First-principles data

crystal  space group  system  method  remark  result  measured
C19H24N4O3  P1  -  r2SCAN+rVV10  -  nearest-neighbour bond length d(H–N) 1.02 Å; nearest-neighbour bond length d(C–H) 1.08 Å; nearest-neighbour bond length d(C–O) 1.22 Å; nearest-neighbour bond length d(C–N) 1.33 Å; first-neighbor distance r(C–C) 1.39 Å  -
Ca₂IrInN  P4/mmm  -  PET-OMat-S (machine-learned potential)  -  C44 44.38 GPa; ν_H 0.302; v_L (polycrystal) 4.263 km/s; transverse wave speed c_T in a polycrystalline solid 2.268 km/s; Debye temperature (elastic) 275.8 K  -
Tl₂Mn₃Br₈  C2/m  -  r2SCAN+U+rVV10  -  centroid of the occupied Br 4p PDOS (E_VBM = 0) -2.13 eV  -
a-Ge₃₉Se₅₃S₈  -  -  r2SCAN+rVV10  a learned potential made the glass  constant-volume specific heat (harmonic approximation, 500 K) 0.335 J/g·K; constant-volume specific heat (harmonic approximation, 600 K) 0.337 J/g·K  -
Hf₃IrCu₂Al₃  P6̄2m  -  r²SCAN  -  real part of the dielectric function at 633 nm 3.7; ε_2 at 633 nm 19  -
V₅Ru₆Zn  Cmmm  -  r²SCAN  -  Bader volume averaged over V sites 9.2 Å³; Bader volume averaged over Ru sites 17.2 Å³; Bader volume averaged over Zn sites 10.6 Å³  -
Mg₃TiPd₄SbTe₃  P4̄3m  -  r²SCAN  -  mass density 6.88 g/cm³; energy relative to competing phases 158 meV/atom; energy of cohesion 3.63 eV per atom  -
TaMn₂  Fd3̄m  -  r²SCAN  -  average volume per atom 13.8 Å^3/atom  TaMn2 (P63/mmc): volume 13.26 Å³/atom (diffraction)
Zn4Si2O7(OH)2·H2O  Imm2  -  r²SCAN  signs depend on the cell's orientation  second harmonic generation (SHG) coefficient d33 0.69 pm/V; second harmonic generation (SHG) coefficient d32 -0.23 pm/V; second harmonic generation (SHG) coefficient d31 0.04 pm/V  -
CaBi₂FeO₆  R3  -  r2SCAN+U and HSE06  -  single-crystal elastic constant C11 194 GPa; single-crystal elastic constant C12 122 GPa; single-crystal elastic constant C13 72.7 GPa; single-crystal elastic constant C33 132 GPa; single-crystal elastic constant C44 44.8 GPa; single-crystal elastic constant C14 -3.9 GPa  -
BiSc2IrO8  Cmmm  (010) surface, ending in 2 O over BiSc2IrO4, from the bulk band edges  HSE  -  surface ionisation energy 7.80 eV  -
Sr₃H₅F  Cmcm  -  HSE  -  theoretical E_g^dir 2.46 eV; theoretical E_gap with SO coupling 2.46 eV  -